DFT results

monoclinic boron sulfide in P2_1/c was studied in PBE0, where its volume equals 25.0 Å³/atom. Measurements on B2S3 (P21/c) find a volume of 20.04 Å³/atom (diffraction).
Within DFT (r2SCAN), CuAlCr4S8 in F-43m (temperature: 600 K) is found to have a lattice thermal conductivity of 6.6 W/(m K), an isotopically pure lattice thermal conductivity of 6.6 W/(m K), a lattice thermal conductivity in 100 nm grains of 3.5 W/(m K), a lattice thermal diffusivity of 2.9 mm²/s, an isochoric heat capacity of 2.28 MJ/(m³ K) and a heat capacity weighted anharmonic linewidth percent of frequency of 1.9.
Within SOGGA, GaB2NSb2 in P3m1 is found to have a volume of 16.0 Å³/atom.
MnGaSi in I4/mmm was studied in DFT (r2SCAN), where its quadrupole coupling size (Ga) equals 16.5 MHz, its highest NQR line (Ga) equals 8.24 MHz, its field gradient Vzz (Si) equals -0.66 ×10²¹ V/m² and its field gradient's asymmetry (Si) equals 0.00.
Within DFT (r2SCAN), Rb4NaNp3O12 in Im-3m is found to have a net moment of 0.00 μB/atom.
C8H12FeK2N12 in R-3 was studied in r²SCAN+rVV10, where its net moment equals 0.00 μB/atom.
Within r²SCAN+rVV10, Mn2Au(001) (I4/mmm)/CoAl(110) (Pm-3m) is found to have a work of separation of 3.43 J/m² and a shortest distance across of 2.26 Å.
Within GW (G0W0 from r²SCAN), zircon-type praseodymium orthovanadate (remark: 4f levels left out) is found to have a calculated band gap of 5.27 eV. As measured, it has a band gap of 3.06 eV (optical absorption).
Within r²SCAN+rVV10, Cu3CdCl8 in C2/m is found to have an energy of formation of -0.93 eV/atom.
Within r²SCAN with HSE06 band edges, the ZnTe(001)–NbO interface (remark: this method failed its lab check) is found to have an electron barrier of 1.49 eV and a hole barrier of 0.47 eV.
Within DFT (r2SCAN), Sr4ZnGa in P-1 is found to have a net moment of 0.00 μB/atom.
NaAc2WO6 in R-3 was studied in r²SCAN+U, where its effective density of valence states at 300 K equals 1.1e+21 per cm³, its distance to the next valence band of its spin equals 2.32 eV and its distance to the valence top of the other spin equals 2.35 eV.